Computed values

r²SCAN gives orthorhombic Cu2CaO3 [Pmmn] (T = 600 K) a median phonon group velocity (heat-carrying modes, minimum-κ direction) of 1.6 km/s and a median phonon lifetime (heat-carrying modes, minimum-κ direction) of 4.8 ps.
PBEsol+DMFT predicts that triclinic NiTeSe4 [P-1] (in the unit cell of PtTeSe4) has a largest local d moment surviving at long times in the paramagnet of 0.166 μB, a largest instantaneous d-shell moment m_inst of 1.112 μB and a quasiparticle mass renormalization of 1.129.
r2SCAN+SOC predicts that Mn2Pd5Al [Pbam] has a magnetic polarization J (spin only) of 0.92 T.
PET-MAD-S 1.6 (machine-learned potential) predicts that B2 RuAl [Pm-3m] (-1.5% biaxial strain in the (110) plane) has a lowest zone-center optical phonon frequency (negative if imaginary) of 316.9 1/cm.
r2SCAN+SOC predicts that orthorhombic MnSr2As2 [Ibam] has a magnetocrystalline anisotropy energy per unit volume of 0.0078 MJ/m³ and an E_MCA of 0.0065 meV per magnetic atom.
PET-MAD-S 1.6 (machine-learned potential) predicts that Mo2P3 [P-6m2] (+2.25% biaxial strain in the (0001) plane, other dimensions held) has a lowest zone-center optical phonon frequency (negative if imaginary) of 145.1 1/cm.
r²SCAN gives monoclinic ScK2F5 [C2/m] a V/N of 16 Å³ per atom.
PBEsol+DMFT at 600 K with a fixed double counting gives tetragonal Pd13Co2Zr5 [P4/m] (double counting: fixed, bands: pbesol, kelvin: 600) a relative DMFT spectral weight of the magnetic ions at the poorer gap edge (taken as 0 for no gap or a gap set by a wide band) of 0.00 %.
r2SCAN+SOC gives electrons in MoGe2 [Pnma] (remark: The undoped crystal's own electrons and holes change the coefficient by 10 μV/K or more up to 10²⁰ per cm³ at 300 K, up to 10²⁰ at 600 K and up to 10²¹ at 900 K, and the second set's often at heavier doping and lower temperature too. Those values, of which some even have their sign reversed, hang on the overlap, and on giving electrons and holes the same relaxation time) a Seebeck coefficient S at T = 300 K and doping concentration 1e+18 cm⁻³ of 3 uV/K, a Seebeck coefficient S at T = 300 K and doping concentration 1e+20 cm⁻³ of 0 uV/K and a Seebeck coefficient S at T = 300 K and doping concentration 1e+21 cm⁻³ of -26 uV/K.
r2SCAN+rVV10 gives a VRh3(100) [Pm-3m]/TiO2(112) [I4_1/amd] stack (remark: this method failed a lab check: work of separation) a work of separation (WoS) of 2.52 J m⁻².
r²SCAN predicts that the (20-1) surface of SrCa(O2)2 [C2/m] (ending in O over Ca, from the bulk band edges) has a valence band maximum below the vacuum level of 4.6 eV.
r²SCAN predicts that orthorhombic PtSr2P3 [Fmmm] has a real part of the dielectric function at 633 nm of 8.2 and a dielectric loss factor ε″ at 633 nm wavelength of 13.
HSE06 predicts that NiSi2(110)/Si(110) interface with Bi substituted for Si (1.59 x 10^14 cm^-2) (remark: an idealized interface; the same calculation in r2SCAN failed its lab check) has an interfacial segregation energy (Si bulk reference) of -0.68 eV, an E(solute at interface) − E(solute in bulk NiSi2) of -1.51 eV, a solute partitioning energy from silicon into NiSi2 of 0.83 eV and a ΔΦ_Bn (doped − undoped) of -0.10 eV.
WC predicts that tetragonal FeAgI4 [I-4] (remark: not the ground state) has a maximum site-projected spin moment of 3.414 μB.
r²SCAN predicts that tetragonal ZnCoTa4 [P4/mcc] has a V_zz(Ta) of 12.1 ×10²¹ V/m², an EFG asymmetry parameter η at the Ta site of 0.13, an unsigned quadrupole coupling constant (QCC) of Ta of 926 MHz, a highest Ta NQR frequency of 198 MHz, a V_zz(Co) of 1.31 ×10²¹ V/m² and an EFG asymmetry parameter η at the Co site of 0.00.
r2SCAN+U and HSE06 gives orthorhombic NiAgF3 [Cmcm] an ε_inf of 2.82, an ionic dielectric constant ε_ion of 4.40, a n of 1.68, an optical birefringence of 0.040, a reflectance in the transparent region below the gap of 0.064 and an electronic polarizability of 5.43 Å³ per formula unit.
PBEsol+DMFT gives cubic Al3Mn5 [Im-3m] a largest local d moment surviving at long times in the paramagnet of 3.283 μB and a largest instantaneous d-shell moment m_inst of 3.510 μB.
HSE12 gives trigonal RuTiCN [P-3m1] a theoretical E_gap of 0.0 eV.
Experiment gives unstrained WP (Pnma) a volume of 14.39 Å³/atom (diffraction). PBEsol predicts that MnP-type WP [Pnma] (+2% biaxial strain in the (010) plane) has a V/N of 15 Å³ per atom.
r²SCAN gives tetragonal Ag4Mg3Ge [I4/mmm] an absorption cross section per unit volume of a small sphere in water from 400 to 700 nm of 13 μm²/μm³ and an absorption cross section per unit volume of a small sphere in water from 700 to 1350 nm of 3.9 μm²/μm³.
r2SCAN+rVV10 predicts that Au2(O2)F6 [I41/a] has a V/N of 16 Å³ per atom.
r²SCAN gives BaPtSi [P21/c] an ε″ (interband, 3 eV) of 8.3 and an ε″ (interband, 5 eV) of 5.8.
r2SCAN+rVV10 predicts that PdSn4Se3 [Pm] has a nearest-neighbour Pd–Sn distance of 2.65 Å and a nearest-neighbour Sn–Se distance of 2.71 Å.
HSE06 gives a (001) film of AgFeO2 (about 10 Å thick (on the ordered crystal's own axes)) (remark: doubtful: the run may have ended in a false, metastable or unconverged electronic or spin state) a valence band maximum below the vacuum level of 5.6 eV.